Formula	Space group	Case	expt.	Theory	Remark	Result
Al3Mn4Ti	#123	-	-	r²SCAN	-	ħω_p (intraband, unscreened) 4.69 eV; lowest principal unscreened plasma frequency 3.47 eV; lowest plasmon excitation energy 17.37 eV; solar absorptance αs (opaque) 44 %; fraction of daylight transmitted by a 10-nm-thick film 26 %; spectral extent of optical hyperbolicity 0.00 eV
CuPd2Mg6	#164	Fe_Cu, 1 in 4	-	optB86b-vdW	doubtful: it includes the strain energy of another functional's geometry	substitutional energy 1.37 eV
Sn2Zr6O	#128	-	-	r²SCAN	-	K0 123 GPa
Y2Nb2C3	P-1	neutral C vacancy (next to 2 Nb), 35-atom cell, from the pure elements	-	r2SCAN+D3(BJ)-ATM	doubtful: it includes the strain energy of another functional's geometry	energy of formation 1.99 eV
Y4PTeS2	#10	-	-	r²SCAN	-	density of states at the Fermi energy including spin-orbit interaction 0.36 per eV per atom
V5Sb	#65	-	-	r²SCAN	-	V–V nearest-neighbor distance 2.57 Å; shortest V–Sb bond length 2.69 Å
Au8Ag7LiF32	#5	no spin	-	PBE0	-	ΔEf -1.26 eV atom⁻¹
Sn2InPt2RhY3	#38	-	-	r²SCAN	-	tin electric field gradient (Vzz) -3.00 ×10²¹ V/m²
Mo8Cu	#139	+0.5% uniaxial strain along [110]	-	EAM (force field)	-	strain-induced change in total energy 0.332 meV atom⁻¹; longitudinal stress in uniaxial tension (+) or compression (−) 1.395 GPa
AlRuMo2	#71	-	-	r²SCAN	-	real dielectric function ε1(633 nm) 14; dielectric loss factor ε″ at 633 nm wavelength 26
SrRh2Se4O12	#10	at 300 K	-	r²SCAN	-	third- to second-order force ratio F3/F2 in percent at classical thermal displacements 15; four-phonon percentage of the total scattering rate of heat-carrying phonons 13; percent of lattice heat conduction due to interband phonon tunneling 6
scheelite-type potassium tetraoxorhenate(VII)	-	-	-	r2SCAN shifted to the HSE06 gap	-	E_onset (direct absorption, α = 1/μm) 5.84 eV; calculated onset energy in excess of the band gap Eg 0.16 eV; E_onset (direct absorption, α = 10/μm) 5.91 eV; α_dir(589 nm) 0.00 per μm; ideal solar conversion efficiency of a 0.5 micron thick PV cell without phonon-assisted absorption 0.0 %
ZrHgI4	#15	-	-	r2SCAN+rVV10	-	shortest Zr–I bond length 2.72 Å; shortest Hg–I bond length 3.73 Å
Fe4Nb4TaSi4(101) slab	#87	-	-	r²SCAN	-	specific surface energy 2.81 J/m^2
InTlRb2O4	#10	+2% biaxial strain in the (010) plane	-	GGA-PBEsol	-	lowest zone-center optical phonon frequency (negative if imaginary) 65.74 cm-1; relative permittivity εr (electronic contribution, averaged over directions) 4.683; directionally averaged long-wavelength refractive index 2.164
cubic trizirconium tetranitride	-	-	volume 10.94 Å³/atom (diffraction)	r2SCAN-L	-	cell volume per atom 11.1 Å3/atom